1. Y3ScCSb2 (Immm): r2SCAN ωp 2.65 eV, Fermi velocity vF (rms) 3.40 ×10⁵ m/s, product of resistivity and mean free path 26.1 ×10⁻¹⁶ Ω m², plasma frequency along the direction where it is lowest 2.44 eV, maximum plasma frequency 2.77 eV, ρ × λ (best axis) 24.9 ×10⁻¹⁶ Ω m²
2. Na1.5Li1.5FeF6 fluoride garnet: r2SCAN+U antiferromagnetic ordering temperature 1.5 K, mean-field ordering temperature 3.2 K, Weiss constant θ -2.8 K, magnon bandwidth W 0.40 meV, maximum magnon propagation speed 0.17 km/s
3. O6 Rh1 Sb1 Sn1 (P42nm): r2SCAN heat of formation -1.49 eV atom⁻¹
4. Ag1 Li2 Pd3 Sc6 (Immm): PBEsol mean density of states in a window of roughly ±0.4 eV centred on EF 0.833 states/eV per atom, Hill shear modulus 34.57 GPa, Young's modulus (Voigt–Reuss–Hill average) 91.70 GPa, maximum zone-centre vibrational frequency of the computational cell 376.6 cm-1, mixing energy relative to Sc2PdAg and Sc2PdLi in the Fm-3m structure -3.170 meV/atom, ν (Hill average) 0.326
5. Cs1 La1 S4 Si1 (P21/m): r2SCAN+rVV10 per-atom electron population of the occupied Cs(5p) states 6.0, band center ε_5p − E_VBM of occupied Cs states -7.28 eV, per-atom electron population of the occupied La(5d) states 1.7, per-atom electron population of the occupied La(4f) states 0.2, band center ε_4f − E_VBM of occupied La states -1.14 eV, per-atom electron population of the occupied Si(3p) states 2.2
6. Br6 Ce1 K1 Tl2 (P21/c): r2SCAN+U E_VBM − E_VBM(opposite spin) 0.95 eV, energy separation between the spin-up and spin-down conduction band minima 0.84 eV
7. Cu3 Li1 S4 Ti1 (P-43m): SCAN heat of formation -0.97 eV atom⁻¹
8. Mo1 N3 Y2 (Immm): r2SCAN volume 13.6 Å3/atom
9. bixbyite In2O3 (Ia-3), Ti on In's site next to Zn on In's site: HSE06 ε(0/1+) − Ev 0.58 eV, Ec − ε(0/1+) 2.02 eV
10. Ga1 Li1 Pd1 Ti1 (F-43m): r2SCAN elastic constant C11 170 GPa, elastic constant C12 107 GPa, elastic constant C44 111 GPa
11. Pd1 Pt1 Ru1 Ta1 (Pmmm): r2SCAN elastic constant C44 167 GPa, elastic constant C55 171 GPa, elastic constant C66 175 GPa
12. MgMnF4 (P21/c): r2SCAN+U volume 12.0 Å3/atom
13. O8 P2 Rb1 Ta1 (C2/m): PBEsol computed minimum direct band gap 3.519 eV
14. glassy Al2O3-La2O3-SiO2 (molar ratio 30.4:29.6:40): r2SCAN+rVV10 (remark: a learned potential made the glass) mass density 4.416 g cm⁻³, elastic modulus (E) 94.004 GPa, mean number of nearest neighbours around a cation 5.312, mean bond length 2.125 Å, formation energy relative to the pure elements -3.400 eV atom⁻¹
15. Ag2 Cd1 Ge1 Te4 (I-4), temperature: 300, bands: hse06, carriers: electrons, doping: 19: AMSET without the carriers' screening of phonons (r2SCAN's bands fitted to HSE06's, with spin-orbit coupling) AMSET-predicted Seebeck coefficient α at 300 K for 10¹⁹ cm⁻³ electron doping -127 uV/K, AMSET-calculated power factor (PF) at 300 K, maximised over electron concentration 9.7 μW/(cm K²), (S²σ)_max along the best-performing axis (n-type, T = 300 K, AMSET) 11.1 μW/(cm K²), thermoelectric power factor (PF) anisotropy ratio, best/worst axis, with electron doping optimised for the best axis (AMSET, T = 300 K) 1.6, peak n-type ZT at 300 K with an assumed lattice thermal conductivity 0.20
16. C40 VSi2: LDA volume 12.3 Å3/atom; vs experiment: volume = 12.82 Å³/atom (diffraction)